Computed values

formula	symmetry	case	experimental value	theory	remark	result
ZnAu3Sr2	Fmmm, #69	-	-	DFT-r2SCAN	-	formation energy -0.71 eV/atom
AuZr2	C2/m, #12	-	-	DFT-r2SCAN	-	formation energy -0.37 eV/atom
Al3CuY	Pnma, #62	-	-	DFT-r2SCAN	-	states at the Fermi level per eV per atom of its element (Y 4d) 0.61; states at the Fermi level per eV per atom of its element (Cu 3d) 0.059; states at the Fermi level per eV per atom of its element (Al 3p) 0.16
V2In2O7(1 1 0) surface	Cm, #8	O termination above O and V, from the bulk band edges	-	DFT-HSE06	-	surface electron affinity 5.04 eV
Li3AlMo2O14As2	P-1, #2	-	-	DFT-r2SCAN	-	nearest neighbours (As–O) 1.68 Å; nearest neighbours (Mo–O) 1.71 Å; nearest neighbours (Al–O) 1.86 Å; nearest neighbours (Li–O) 2.01 Å
AlGaNi2Fe2Mn2	P-4m2, #115	-	-	DFT-r2SCAN	-	bulk modulus 153 GPa
WMgSrBaO6	F-43m, #216	-	-	DFT-r2SCAN	-	formation energy -3.00 eV/atom
Ge2TeS	P21/m	-	-	r²SCAN, on the structure from r²SCAN+rVV10	-	electronic permittivity in r2SCAN 15.01
SnTeSe4	P2/m, #10	-	-	DFT-HSE06	-	calculated least direct gap 1.04 eV; calculated band gap with spin-orbit coupling 0.22 eV; calculated least direct gap with spin-orbit coupling 0.97 eV
Cs2At2Cl5	C2/m, #12	-	-	r²SCAN+rVV10	-	formation energy -1.26 eV/atom
CrMgO4	C2/m, #12	-	-	DFT-r2SCAN	-	bulk modulus 95 GPa
Pb2Se5	P1	-	-	r²SCAN+SOC	The undoped crystal's own electrons and holes change the coefficient by 10 μV/K or more up to 10¹⁸ per cm³ at 300 K, up to 10¹⁹ at 600 K and up to 10²⁰ at 900 K, and the second set's often at heavier doping and lower temperature too. Those values, of which some even have their sign reversed, hang on the gap, and on giving electrons and holes the same relaxation time. r2SCAN usually makes a gap too narrow. HSE06 gives these bands a gap of 0.59 eV	undoped Seebeck coefficient (best conducting, 300 K) -360 μV/K; undoped Seebeck coefficient (best conducting, 600 K) -270 μV/K; undoped Seebeck coefficient (best conducting, 900 K) -225 μV/K; undoped Seebeck coefficient (second, 300 K) 318 μV/K; undoped Seebeck coefficient (second, 600 K) 94 μV/K; undoped Seebeck coefficient (second, 900 K) 155 μV/K
MoZr2O7	P-1, #2	-	-	r²SCAN+rVV10	-	formation energy -3.08 eV/atom
Pd2AgSn	Fm-3m	-	-	PET-MAD-S 1.6 (machine-learned potential)	-	Poisson's ratio (Hill average) 0.414
Ir2Sb3O4	P2_1/c, #14	no spin	-	r²SCAN+rVV10	-	formation energy -0.87 eV/atom
Au3Ag3H4F2	Cm, #8	-	-	HISS	-	calculated band gap 1.34 eV
HfIn3F7	Cm, #8	-	-	r²SCAN+rVV10	-	energy above hull 85 meV/atom; cohesive energy 4.72 eV/atom; density 5.24 g/cm³; formation energy with spin-orbit coupling -2.817 eV/atom
InCuPt2	I4/mmm, #139	-	-	DFT-r2SCAN	-	bulk modulus 191 GPa
bcc Zr	-	-	-	DFT-r2SCAN	elastically unstable	elastic constant (C11) 78.1 GPa; elastic constant (C12) 93.3 GPa; elastic constant (C44) 32.7 GPa
cubic CuCl(110)/tetragonal Ga2AsP(112) [zincblende (110)], coincidence cell 2	-	-	-	r²SCAN+rVV10	-	work of separation 1.01 J/m²; shortest distance across 2.17 Å; interface dipole -0.03 eV
BiTbBr6	C2, #5	-	-	r²SCAN+rVV10	4f levels left out	energy above hull 7 meV/atom; density 5.03 g/cm³; formation energy with spin-orbit coupling -1.428 eV/atom
GeSi7	Pmm2	+1% uniaxial strain along [001]	-	DFT-HSE06	-	calculated band gap 1.07 eV
Li3VO4	Pmn21	at 300 K	-	DFT-r2SCAN	-	lattice thermal conductivity (a) 17 W/(m K); lattice thermal conductivity (b) 13 W/(m K); lattice thermal conductivity (c) 19 W/(m K)
δ-Al3FeSi2	Pbcn, #60	arsenic dissolved at low concentration	-	DFT-r2SCAN	it replaces Si	heat of solution at saturation 1.21 eV; change of volume 3.0 Å³ per solute atom
spinel Rh2MgO4	-	temperature: 300, mass of: Rh, mass: 58.9	-	Boltzmann equation in r²SCAN, with Rh's mass set to 58.9	-	share of the lattice thermal conductivity that is tunnelling between modes at 300 K by the Boltzmann equation in r2SCAN, with one element's mass changed 1.22 %; share of the heat-carrying phonons' scattering that is by four-phonon collisions at 300 K by the Boltzmann equation in r2SCAN, with one element's mass changed 2.9 %; free path beyond which half of the heat is carried at 300 K by the Boltzmann equation in r2SCAN, with one element's mass changed 149.0 nm; lattice thermal conductivity along a at 300 K by the Boltzmann equation in r2SCAN, with one element's mass changed 59.45 W/(m K); lattice thermal conductivity along b at 300 K by the Boltzmann equation in r2SCAN, with one element's mass changed 59.45 W/(m K); lattice thermal conductivity along c at 300 K by the Boltzmann equation in r2SCAN, with one element's mass changed 59.45 W/(m K)
C3H7CdCl2NO2	Pna2_1, #33	-	-	r²SCAN+rVV10	-	mean Bader charge (N) -1.13 e; mean Bader charge (H) 0.26 e; mean Bader charge (Cd) 1.28 e; mean Bader charge (C) 0.65 e; mean Bader charge (O) -1.28 e; mean Bader charge (Cl) -0.67 e
amorphous Ge32Sb30Se19Te19	-	-	-	r²SCAN+rVV10	a learned potential made the glass	density 5.489 g/cm³; Young's modulus 30.481 GPa; mean coordination 3.037; mean bond length 2.674 Å; formation energy 0.014 eV/atom
TeO2	C2, #5	-	TeO2 (alpha-TeO2 tetragonal, P41212): highest zone-centre phonon = 784 cm⁻¹ (single crystal, polarized Raman)	DFT-PBEsol	without LO-TO splitting	highest zone-center phonon 713 cm-1
hexagonal Fe2P	-	-	-	r²SCAN+DMFT at 600 K with a fixed double counting	-	magnetic ions' share of the states at the poorer edge of the gap by DMFT, taken as 0 if there is no gap or a wide band sets it 0.00 %; mean lasting moment of the Fe atoms by DMFT 0.64 μB
VTaNb	Imma, #74	-	-	PBEsol+DMFT	-	largest lasting moment of a d shell in the paramagnet 0.279 μB; largest instantaneous moment of a d shell 1.884 μB; mass enhancement of the quasiparticles 1.170
orthorhombic Si2CN4(100)/cubic CdTe(100)	-	-	-	r²SCAN+rVV10	-	work of separation 0.43 J/m²; shortest distance across 2.21 Å; interface dipole 0.45 eV
TiCaGeO5	C2/c, #15	-	-	DD-r²SCANH with spin-orbit coupling	-	calculated band gap 5.39 eV